Computed values

## tetragonal NbVMo [I4mm, tetragonal]
r2SCAN meta-GGA results
incompressibility: 206 GPa
observed: NbVMo (alloy, Im-3m): bulk modulus = 223.1 GPa (from elastic constants measured by in-situ neutron diffraction)

## tetragonal Ba₁₁Bi₁₀ [I4/mmm, tetragonal]
r²SCAN+rVV10 results
net magnetization: 0.021 T
DOS spin polarization at EF: 17 %

## trigonal ScSiTe₃ [P3̄1m, trigonal]
r²SCAN+rVV10 results
hole conductivity effective mass (directional harmonic mean): 0.301 m0

## CuIn2AsS2 [I-4m2]
r²SCAN+SOC results
remark: The undoped crystal's own electrons and holes change the coefficient by 10 μV/K or more up to 10¹⁹ per cm³ at 300 K, up to 10²⁰ at 600 K and up to 10²⁰ at 900 K, and the second set's often at heavier doping and lower temperature too. Those values, of which some even have their sign reversed, hang on the overlap, and on giving electrons and holes the same relaxation time. r2SCAN can close a real gap
thermoelectric power of the undoped crystal parallel to the a axis at 600 K: -42 μV/K
thermoelectric power of the undoped crystal parallel to the a axis at 900 K: -44 μV/K
c-axis Seebeck coefficient αc (undoped, T = 900 K): -75 μV/K

## amorphous Hf₁₈.₁₈Si₁₈.₁₈N₁₈.₁₈O₄₅.₄₅, Zr on the Hf site (Zr_Hf), mean over sites
HSE06 hybrid DFT results
remark: this method failed its lab check in oxides; a learned potential made the glass; the carrier often lies away from the defect
transition level ε(+/0) measured from the VBM: 0.73 eV
transition level ε(+/0) measured down from the CBM: 3.65 eV

## monoclinic Ca₂LuWO₆ [C2/m, monoclinic]
DFT (PBEsol) results
DOS within ~0.2 eV of EF: 0.430 states/eV per atom

## monoclinic TiGe₂O₆ [C2/c, monoclinic]
r2SCAN meta-GGA results
hole Fröhlich polaron binding energy: 337 meV
binding energy Eb of the Frohlich electron polaron: 271 meV

## rhombohedral Li₂BiPaO₆ [R3̄, rhombohedral]
r2SCAN meta-GGA results
distance to the convex hull: 25 meV atom⁻¹
cohesive energy: 5.24 eV per atom
mass per unit volume: 7.30 g/cm³
spin-orbit-corrected formation energy per atom: -2.319 eV per atom

## orthorhombic Cs₂NbAtBr₅ [Fmm2, orthorhombic]
r²SCAN+rVV10 results
remark: One compound that might be among its lowest competing phases, Nb12At21Br (structure by analogy, space group Pcc2, with 68 atoms in its primitive cell), went uncalculated, so the energy above the hull may be too low
distance to the convex hull: 13 meV atom⁻¹

## monoclinic C₁₃H₈AuN₃S₂ [C2, monoclinic]
r²SCAN+SOC results
spin-orbit-induced spin splitting in the valence band: 8 meV
conduction-electron spin splitting: 1 meV

## tetragonal MgScTa [I4mm, tetragonal], on the lattice of MgScZr
MS2 results
DOS within ~0.2 eV of EF: 0.905 states/eV per atom
average vF: 2.959 10⁵ m/s

## orthorhombic SnPbGe₄ [Imm2, orthorhombic], +6.75% shear strain between [010] and [100]
MGGAC results
DOS within ~0.2 eV of EF: 0.085 states/eV per atom

## ScMg2Au [Cmcm]
r2SCAN meta-GGA results
density of electronic states at εF: 0.63 per eV per atom

## tetragonal PrFe₄B₄ [P4₂/n, tetragonal]
r2SCAN meta-GGA results
elastic constant C16: 8.7 GPa

## RuAl(110) on KCl(001) (rock salt structure)
r²SCAN+rVV10 with HSE06 band edges results
n-type Schottky barrier height: 2.28 eV

## CrRuAl3 [I4mm]
r2SCAN meta-GGA results
formation energy from the elements: -0.46 eV per atom